Computed values

Formula & Space group & Case & experimental value & Theory & Remark & Result \\
\hline
greenockite (CdS) & - & -1% uniaxial strain parallel to [0001] & unstrained CdS (P63mc): band gap 2.42 eV & AM05 & - & calculated E$_{g}$ 1.22 eV \\
orthorhombic WMgO$_{4}$ & Pbcn & for T = 600 K & - & r2SCAN & - & median free path of the heat carriers 10 nm; median speed of heat-carrying phonons 2.9 km/s; median lifetime of the phonons responsible for heat conduction 3.2 ps \\
tetragonal CuNiZrSi$_{2}$ & I$\bar{4}$m2 & - & - & HISS & - & lowest Γ-point phonon frequency excluding acoustic modes (imaginary reported as negative) 169.5 cm⁻¹ \\
tetragonal AlPd$_{5}$Sb & P4/mmm & - & - & r2SCAN & - & Pd 4d partial density of states at the Fermi level per eV per Pd atom 0.090; Al 3p partial density of states at the Fermi level per eV per Al atom 0.15; Sb 5s partial density of states at the Fermi level per eV per Sb atom 0.019; Sb 5p partial density of states at the Fermi level per eV per Sb atom 0.29 \\
orthorhombic Pb$_{2}$O$_{3}$ & Pmn2$_{1}$ & - & - & r2SCAN shifted to the HSE06 gap & - & calculated absorption onset relative to the band gap 0.47 eV; direct absorption edge (α = 10 μm⁻¹) 2.17 eV; direct contribution to the absorption coefficient at 589 nm 6.7 per μm; photovoltaic efficiency limit of a 0.5 μm film from direct optical transitions 19.2 % \\
ZnGe(SO4)3 & R3c & - & - & r2SCAN & - & ΔE$_{f}$ -1.45 eV per atom \\
monoclinic Na$_{2}$CO$_{3}$ & - & - & - & HSE06 & - & calculated direct gap E$_{g}$^dir 6.06 eV; calculated fundamental gap including spin–orbit effects 6.01 eV \\
monoclinic NiY$_{6}$Se$_{5}$ & C2/m & - & - & r2SCAN & - & reflectivity for light of wavelength 450 nm 23 %; reflectivity for light of wavelength 550 nm 25 %; reflectivity for light of wavelength 633 nm 27 %; reflectivity for light of wavelength 650 nm 30 % \\
monoclinic Ni$_{2}$Pt$_{3}$Fe$_{2}$ & Cm & biaxially strained by -3% in the (010) plane, cell otherwise fixed & - & PBEsol & - & nearest-neighbor distance averaged over all atoms 2.475 Å; d$_{min}$(Fe–first shell) 2.392 Å; distance from Fe to its farthest first-shell neighbor 2.706 Å \\
trigonal Y$_{3}$Te$_{2}$S & P$\bar{3}$m1 & - & - & r2SCAN+rVV10 & - & real permittivity ε′ at 633 nm -2.1; imaginary part of the dielectric function at 633 nm 4.8 \\
trigonal Ni1 O6 Te1 Ti1 & No. 163 & T = 600 K & - & r2SCAN+U & - & phonon frequency below which 50% of the heat is carried for a grain size of 100 nm 87 cm⁻¹; phonon frequency below which 90% of the heat is carried for a grain size of 100 nm 281 cm⁻¹ \\
Sr3Sn2O7 & I4/mmm & - & - & r2SCAN shifted to the HSE06 gap & - & n(E ⊥ c) at 589 nm 1.90; index of refraction for c-polarized light (589 nm) 1.91 \\
PdAu2Al6 & Immm & - & - & r2SCAN & - & ⟨V$_{Bader}$⟩(Pd) 35.2 Å3; ⟨V$_{Bader}$⟩(Au) 37.5 Å3; ⟨V$_{Bader}$⟩(Al) 8.3 Å3 \\
rhombohedral ZrYP$_{2}$ & R$\bar{3}$m & - & - & r2SCAN & - & first-neighbor distance r(Zr–P) 2.68 Å; first-neighbor distance r(Y–P) 2.79 Å \\
cubic Ag$_{3}$SeO$_{4}$F & P$\bar{4}$3m & - & - & r2SCAN with spin–orbit coupling & The undoped crystal's own electrons and holes change the coefficient by 10 μV/K or more up to 10¹⁸ per cm³ at 600 K and up to 10²⁰ at 900 K, and the second set's often at heavier doping and lower temperature too. Those values, of which some even have their sign reversed, hang on the gap, and on giving electrons and holes the same relaxation time. r2SCAN usually makes a gap too narrow. HSE06 gives these bands a gap of 1.97 eV & undoped electrical conductivity over relaxation time at 600 K 0.020 ×10¹⁸ per Ω m s; undoped electrical conductivity over relaxation time at 900 K 0.31 ×10¹⁸ per Ω m s \\
rhombohedral IrCrF$_{6}$ & R$\bar{3}$ & - & - & r2SCAN with spin–orbit coupling & - & spin magnetization μ₀M 0.37 T \\
orthorhombic ordered GdP$_{0.75}$Sb$_{0.25}$ & Cmmm & - & - & PBEsol & - & lowest Γ-point phonon frequency excluding acoustic modes (imaginary reported as negative) 76.55 cm⁻¹ \\
film of rutile IrO$_{2}$(101) on orthorhombic BaPdS$_{2}$(010) & - & - & - & r2SCAN+rVV10 & this method failed a lab check: work of separation & W$_{sep}$ 0.904 J m⁻² \\
orthorhombic Pd$_{2}$Ba$_{2}$Si & Fdd2 & - & - & r2SCAN & - & V$_{zz}$ at the Ba nucleus -15.6 ×10²¹ V/m²; η$_{Q}$(Ba) 0.63; unsigned quadrupole coupling constant (QCC) of Ba 88.8 MHz; position of the highest-frequency peak in the barium NQR spectrum 47.2 MHz; V$_{zz}$ at the Pd nucleus -15.9 ×10²¹ V/m²; η$_{Q}$(Pd) 0.59 \\
C12H18BaN8O10 & C2 & - & - & HSE06 & - & high-frequency dielectric constant 2.57; refractive index 1.60; birefringence δ 0.120; normal-incidence reflectance below the band gap 0.054; electronic contribution to the polarizability 37.3 Å³ per formula unit \\
monoclinic Ca$_{5}$Ba$_{7}$ & C2/m & - & - & r2SCAN & - & density of states at the Fermi energy 0.85 per eV per atom \\
RbZn(HSeO3)2Cl & P2/c & electrons & - & HSE06 with spin–orbit coupling & - & maximum PF/τ at 300 K 4.1 ×10¹⁰ W/(m K² s); maximum PF/τ at 600 K 8.5 ×10¹⁰ W/(m K² s); maximum PF/τ at 900 K 13 ×10¹⁰ W/(m K² s) \\
RbMn2PuCl8 & R32 & - & - & r2SCAN+U+rVV10 & - & hull distance 130 meV atom⁻¹; ρ 3.56 g cm⁻³; formation energy with SOC -1.879 eV per atom \\
monoclinic Ca$_{4}$FeAl$_{5}$Si$_{6}$O$_{26}$H$_{2}$ & Pm & - & - & r2SCAN+U & - & Si 3p orbital occupancy per atom 0.9; DOS-weighted average of E − E$_{VBM}$ over occupied Si 3p states -4.58 eV; O 2p orbital occupancy per atom 5.2; DOS-weighted average of E − E$_{VBM}$ over occupied O 2p states -2.92 eV \\
CrMo & - & (110) thin film, roughly 10 angstroms thick & - & HSE06 & - & calculated E$_{g}$ 0.00 eV \\
orthorhombic BiY$_{4}$Te$_{3}$ & Cmmm & - & - & r2SCAN & - & ΔE$_{f}$ -1.45 eV per atom \\
monoclinic IrAg$_{3}$Cl$_{2}$F$_{6}$ & C2/m & - & - & r2SCAN & - & ⟨V$_{Bader}$⟩(Ag) 19.4 Å3; ⟨V$_{Bader}$⟩(Ir) 11.7 Å3; ⟨V$_{Bader}$⟩(Cl) 25.8 Å3; ⟨V$_{Bader}$⟩(F) 13.4 Å3 \\
monoclinic HfCu$_{2}$S$_{3}$ & P2$_{1}$/m & - & - & r2SCAN & - & calculated E$_{g}$ 0.71 eV \\
monoclinic Zr$_{2}$MnK$_{2}$S$_{6}$ & C2/m & - & - & r2SCAN+rVV10 & - & energy offset ΔE to the next same-spin valence band 0.04 eV \\
tetragonal ordered CdS$_{0.25}$Se$_{0.5}$Te$_{0.25}$ & P$\bar{4}$m2 & - & - & PBEsol & - & lowest Γ-point phonon frequency excluding acoustic modes (imaginary reported as negative) 31.30 cm⁻¹; direction-averaged lattice contribution to the thermal conductivity at 300 K 4.126 W/m·K; lattice contribution to the thermal conductivity normal to the c axis at 300 K 4.449 W/m·K; κ$_{ph}$ ∥ c at 300 K 3.478 W/m·K; κ$_{l}$,avg (300 K, no isotope scattering) 4.182 W/m·K \\
CaPuCl6 & R-3 & - & - & r2SCAN+rVV10 & - & effective density of states for holes at T = 300 K 9.1e+19 per cm³; energy offset ΔE to the next same-spin valence band 0.15 eV; energy distance to the opposite-spin VBM 0.70 eV \\
monoclinic PtTi$_{2}$Ge$_{2}$ & C2/m & - & - & r2SCAN & - & bare Drude plasma energy 2.33 eV; smallest principal value of unscreened ħω_p 2.14 eV; ħω of the lowest plasmon 18.43 eV; solar-weighted absorptance of an optically thick sample 45 %; luminous transmittance of a 10 nm thick film 23 %; energy width ΔE of the hyperbolic window 0.00 eV \\